DFT (r2SCAN) gives Pd13In5 [No. 12] a states at the Fermi level per eV per atom of its element (Pd 4d) of 0.20, a states at the Fermi level per eV per atom of its element (In 5s) of 0.086 and a states at the Fermi level per eV per atom of its element (In 5p) of 0.20.
DFT (r2SCAN) predicts that hcp Co [P63/mmc] (+1.5% shear strain between [1-100] and [0001]) has a density of states within about 0.2 eV of the Fermi level of 0.777 states/eV per atom, a mean Fermi velocity of 3.603 10⁵ m/s, a spin polarisation near the Fermi level of -68.07 %, a largest spin moment on one atom of 1.822 μB, an energy relative to the unstrained cell of 0.601 meV/atom and a shear stress of 1.282 GPa. Experimentally, unstrained Co (P63/mmc) has an ordered moment of 1.71 μB (powder, for Co).
SevenNet-0 (machine-learned potential) gives NiGaO3 [No. 194] (+0.5% biaxial strain in the (11-20) plane) a volume of 10.4 Å³ per atom.
r²SCAN with HSE06 band edges gives the point defect Li_i in BeCN2 [No. 119] (in equilibrium with the phases into which the crystal would decompose) (remark: further charges may be stable) a formation energy with Fermi level in mid gap of 2.20 eV.
DFT (r2SCAN) gives Ba3Ga2HfO8 [P-3m1] a shear modulus of 56.2 GPa, a Young's modulus of 143 GPa, a Poisson ratio of 0.28, a density of 6.52 g/cm³, a hydrostatic bulk modulus of 107 GPa and a universal anisotropy index of 0.67.
PET-OMAD-S (machine-learned potential) gives Rb2ZnSiTe4 [I-42m] a lowest optical phonon at the zone centre (negative if imaginary) of 44.11 cm⁻¹.
hybrid DFT (HSE06) predicts that MgSeO3·2H2O [P21/c] has a computed band gap of 6.37 eV.
DFT (r2SCAN) gives LaEr3S6 [No. 11] an electronic permittivity of 6.28, an ionic permittivity of 9.48, a refractive index of 2.51, a birefringence of 0.040, a reflectance below the gap of 0.184 and an electronic polarisability of 35.7 Å³ per formula unit.
hybrid DFT (HSE06) predicts that Sc5AsSe4 [No. 71] has a density of states within about 0.2 eV of the Fermi level of 0.435 states/eV per atom.
r²SCAN+U+rVV10 shifted to the HSE06 gap gives Cr2MoO8 [No. 35] a computed onset above band gap of 0.03 eV, an onset of direct absorption at 10 per μm of 2.72 eV, a direct absorption at 589 nm of 0.00 per μm and an efficiency of an ideal solar cell 0.5 μm thick by direct absorption of 10.6 %.
hybrid DFT (HSE06) gives O_P–O_P in InP a net spin moment (charge +2) of 0 μB and a net spin moment (charge 0) of 0 μB.
r²SCAN+rVV10 predicts that monolayer MoTe2 in contact with TiN (100) has a unrelaxed work of separation of 0.812 J/m², a spacing of 3.04 Å, a work function of the contact of 2.86 eV and a change of vacuum level on adding the sheet of 1.02 eV.
DFT (r2SCAN) predicts that InGa2Al [No. 123] has an interband ε2 (3 eV) of 3.9 and an interband ε2 (5 eV) of 0.92.
DFT (r2SCAN) predicts that Sc5MgIr6 [No. 71] has an absorption of a small sphere in water (400 to 700 nm) of 23 μm²/μm³ and an absorption of a small sphere in water (700 to 1350 nm) of 3.9 μm²/μm³.
DFT (r2SCAN) predicts that Nb3RhN [No. 63] has a volume of 14.6 Å³ per atom.
DFT (r2SCAN) predicts that MgIn [No. 12] has an interband ε2 (0.5 eV) of 110, an interband ε2 (0.75 eV) of 41, an interband ε2 (1 eV) of 33, an interband ε2 (1.25 eV) of 28, an interband ε2 (1.5 eV) of 36 and an interband ε2 (2 eV) of 22.
r²SCAN+rVV10 with HSE06 band edges gives monoclinic Cu2SiS3 (010) grown on orthorhombic Gd3NbO7 (100) (remark: 4f levels left out) a valence offset (film less substrate) of 2.70 eV and a conduction offset (film less substrate) of 0.950 eV.
hybrid DFT (HSE06) predicts that electrons in the conduction band of hexagonal Dy(OH)3 has a Seebeck coefficient at 300 K (doping 1e+18 per cm³) of -419 μV/K, a Seebeck coefficient at 300 K (doping 1e+19 per cm³) of -227 μV/K and a Seebeck coefficient at 300 K (doping 1e+20 per cm³) of -77 μV/K.
DFT (r2SCAN) predicts that the (21-30) surface of Zr5Al3C [P63/mcm] has a surface energy of 1.86 J/m².
DFT (r2SCAN) gives β-FeP4 [No. 15] a bulk over shear modulus of 1.16, a longitudinal sound speed of 8.74 km/s, a transverse sound speed of 5.54 km/s, a mean sound speed of 6.09 km/s, a Debye temperature of 744 K and a minimum lattice thermal conductivity of 1.9 W/(m K).
r²SCAN+rVV10 gives rhombohedral Bi2Te2S (0001) covered by hexagonal VB2 (10-11) a shortest distance across of 2.65 Å.
DFT (r2SCAN) predicts that V3CrRu4 [No. 47] has a field gradient Vzz (Cr) of 0.47 ×10²¹ V/m², a field gradient's asymmetry (Cr) of 0.42, a quadrupole coupling size (Cr) of 1.71 MHz and a highest NQR line (Cr) of 0.879 MHz.
DFT (r2SCAN) predicts that Ca2Pd5Au2In [No. 127] has a states at the Fermi level of 0.32 per eV per atom.
DFT (r2SCAN) gives Na2Cd(SO4)2·4H2O [P21/c] a bulk modulus of 36 GPa.